DFT results

- AgVWO6 (Cm): HSE06 hybrid DFT theoretical band gap 2.58 eV
- Zn2STe (P3m1, #156), -3% (0001) biaxial strain: DFT (PBEsol) (remark: doubtful: the gap is so narrow that the bands may be crossed or inverted) theoretical band gap 0.09 eV; vs expt.: unstrained ZnS0.5Te0.5 (alloy): band gap = 2.36 eV
- Li5Ta5W3O24 (R3, #146): HSE06 hybrid DFT theoretical band gap 4.51 eV
- defect chalcopyrite cadmium indium telluride (I-4, #82): HSE06 hybrid DFT theoretical band gap 1.67 eV; vs expt.: band gap = 1.27 eV (optical absorption)
- B2 cesium chloride: r2SCAN meta-GGA theoretical band gap 5.87 eV; vs expt.: band gap = 8.3 eV
- Cs2Hg2ZnPo4 (C222, #21): HSE06 hybrid DFT theoretical band gap 0.22 eV
- CaSnN2 (R-3m, #166): an optimally tuned hybrid with spin-orbit coupling theoretical band gap 2.75 eV; vs expt.: band gap = 2.3 eV (UV-vis diffuse reflectance)
- PbZnS2 (P-4m2, #115), constrained to the CdZnS2 lattice: r2SCAN meta-GGA theoretical band gap 0.40 eV
- Nd2O2(O2) (C2/m, #12): HSE06 hybrid DFT (remark: 4f levels left out) theoretical band gap 5.18 eV
- NaB2CO5 (P1, #1): HSE06 hybrid DFT theoretical band gap 5.47 eV
- YGaN2 (P-4m2, #115), at a pressure of 5 GPa: HSE06 hybrid DFT theoretical band gap 1.58 eV
- CuAu-ordered InGaP2: HSE06@PBE theoretical band gap 1.74 eV; vs expt.: InGaP2 (phase not stated): band gap = 1.83 eV (p-type)
- GeSiC2 (P-6m2, #187), -2% [1-100] uniaxial strain: PBE+D3 theoretical band gap 1.63 eV
- Hg3SO4 (P1, #1), spin polarisation off: r2SCAN meta-GGA theoretical band gap 1.49 eV
- La2BeO4 (P21/c, #14): an optimally tuned hybrid with spin-orbit coupling theoretical band gap 6.16 eV
- Tl2BaTe4 (I422, #97): r2SCAN+rVV10 theoretical band gap 0.00 eV